r²SCAN predicts that rhombohedral Mn₂CrGeSe₆ in R3 has a bulk modulus B0 of 69 GPa.
r²SCAN+U predicts that triclinic Fe₁₅O₁₆ in P1 has a bulk modulus B0 of 152 GPa.
When Ni2B (I4/mcm) is measured, the bulk modulus is 236.8 GPa (powder, high-pressure X-ray diffraction). r²SCAN gives hexagonal dinickel boride in P6₂22 a bulk modulus B0 of 280 GPa.
r²SCAN predicts that hexagonal Ba₅Ga₅Sn in P6̄m2 has a bulk modulus B0 of 31 GPa.
r²SCAN gives orthorhombic Y₄IrCu₃ in Pmm2 a bulk modulus B0 of 80 GPa.
r²SCAN+rVV10 predicts that tetragonal SrCaMg₂Bi₄ in I4mm has a bulk modulus B0 of 37 GPa.
r²SCAN predicts that ZrNi2Si2 in I4/mmm has a bulk modulus B0 of 184 GPa.
r²SCAN+rVV10 gives tetragonal SrAl₂Si₄S₁₂ in P4/mcc a bulk modulus B0 of 23 GPa.
r²SCAN+U gives MgFeScO4 in Imma a bulk modulus B0 of 173 GPa.
r²SCAN predicts that hexagonal CaRh₃GaGe in P6̄m2 has a bulk modulus B0 of 145 GPa.
SevenNet-l3i5 (machine-learned potential) predicts that GdNbS4 in C2/c has a bulk modulus B0 of 66 GPa.
GGA-PBEsol gives orthorhombic Sc₂NiRu₂Si in Cmcm a bulk modulus B0 of 180 GPa.